First-principles data

- tetragonal HgBeTe2 in I-42d: an optimally tuned hybrid (PBE-based) tuned short-range Fock exchange fraction α 30.2 %, spread of the WF selected for tuning 4.20 Å²
- tetragonal CdIn2SiP4 in I-42m: PET-OMAD-S (machine-learned potential) stiffness matrix element C44 45.64 GPa, maximum zone-centre phonon frequency ω_max of the modelled cell 451.3 1/cm, Hill-averaged Poisson ratio 0.295, v_L (polycrystal) 5.166 km s⁻¹, isotropic aggregate V_S 2.786 km s⁻¹, θ_D from the mean sound velocity 325.0 K
- double perovskite La2MgZrO6(11-2) surface: r2SCAN meta-GGA specific surface energy 1.26 J m⁻²
- orthorhombic Hf6NiIr5 in Immm, Mössbauer hyperfine parameters of 193Ir: r2SCAN meta-GGA mean isomer shift δ with respect to metallic iridium 1.35 mm/s
- monoclinic In2AlAsSe3 in Cm, hole transport: HSE06 with spin–orbit coupling largest ratio of power factor to scattering time at 300 K 12 ×10¹⁰ W/(m K² s), largest ratio of power factor to scattering time at 600 K 21 ×10¹⁰ W/(m K² s), largest ratio of power factor to scattering time at 900 K 27 ×10¹⁰ W/(m K² s)
- tetragonal Sc2SbTe in P4/mmm: DFT-LDA near-Fermi-level density of states (DOS, window half-width ≈ 0.2 eV) 0.464 states/eV per atom, ⟨v_F⟩ 5.636 10⁵ m/s, ΔE relative to R-3m 2.65 meV/atom
- monoclinic silver carbonate in P21/m, P = 5 GPa: HSE06 hybrid DFT atomic volume 11.9 Å³ per atom [experimental value: Ag2CO3 (P21/m) at ambient pressure: volume 12.57 Å³/atom (diffraction)]
- tetragonal NbCuGe in P4/nmm: r2SCAN meta-GGA mean Bader basin volume V_Bader of Nb 15.5 Å³, mean Bader basin volume V_Bader of Cu 11.9 Å³, mean Bader basin volume V_Bader of Ge 16.8 Å³